Computed values

| compound | symmetry | case | functional | volume per atom [Å3/atom] | measured |
|---|---|---|---|---|---|
| YCuSnS3 | Ama2 | - | SevenNet-l3i5 (machine-learned potential) | 22 | - |
| Cs<sub>5</sub>KSb<sub>2</sub> | P-6m2, no. 187 | - | r2SCAN meta-GGA | 54 | - |
| TlBiTiSnO6 | R3m | - | r2SCAN meta-GGA | 14 | - |
| Sr6Bi2AsP | P21/c | - | r²SCAN+rVV10 | 38 | - |
| C<sub>10</sub>H<sub>8</sub>N<sub>2</sub>S | P-1, no. 2 | at 3 GPa | rVV10 | 9 | C10H8N2S (P-1) at ambient pressure: volume 10.49 Å³/atom (120 K, diffraction) |
| Y6Cu4AgAu | I4/mmm | - | HSEsol | 21 | - |
| Cr<sub>6</sub>N<sub>2</sub>PdPt | Fm-3m, no. 225 | - | r2SCAN meta-GGA | 11 | - |
| AgGaHg<sub>2</sub>Te<sub>4</sub> | I-42m, no. 121 | - | GGA-PBEsol | 32 | - |
| GePdS<sub>6</sub>Sb<sub>2</sub> | C2/m, no. 12 | - | r²SCAN+rVV10 | 25 | - |
| trigonal BaSi2 | P-3m1 | - | DFT-LDA | 24 | volume 25.20 Å³/atom (diffraction) |
| Ag<sub>2</sub>InY | P6<sub>3</sub>/mmc, no. 194 | - | r2SCAN meta-GGA | 22 | Ag2InY (Fm-3m): volume 20.66 Å³/atom (diffraction) |
| F<sub>6</sub>Fr<sub>2</sub>NaYb | Fm-3m, no. 225 | - | r2SCAN meta-GGA | 19 | - |
| NaO<sub>3</sub>Os | R-3c, no. 167 | - | HSE06 hybrid DFT | 11 | - |
| YVOSe2 | C2/m | at 10 GPa | HISS | 16 | - |
| Ba2ScTaO6 | P4/mmm | - | HSE06 hybrid DFT | 14 | - |
| half-Heusler TiPtGe | F-43m | - | r²SCAN+D3(BJ)-ATM | 17 | - |
| Bi<sub>2</sub>SnTi<sub>8</sub> | C2/m, no. 12 | - | r2SCAN meta-GGA | 19 | - |
| BaIn<sub>3</sub>Mg<sub>9</sub> | C2/m, no. 12 | - | r2SCAN meta-GGA | 25 | - |
| AsIrKO<sub>6</sub> | P312, no. 149 | - | r2SCAN meta-GGA | 15 | - |
| MnRuAs | Pnma | - | r2SCAN meta-GGA | 15 | MnRuAs (P-62m): volume 14.76 Å³/atom (diffraction) |
| NaTlCa2F8 | Pmmm | - | r2SCAN meta-GGA | 13 | - |
| Hg<sub>2</sub>Mg<sub>2</sub>SSe<sub>3</sub> | Pm, no. 6 | - | PET-OMAD-S (machine-learned potential) | 26 | - |
| Ru5Pt | P-6m2 | - | r2SCAN meta-GGA | 14 | - |
| Ca<sub>2</sub>Pd<sub>2</sub>Zn | Immm, no. 71 | - | r²SCAN+D3(BJ) | 21 | - |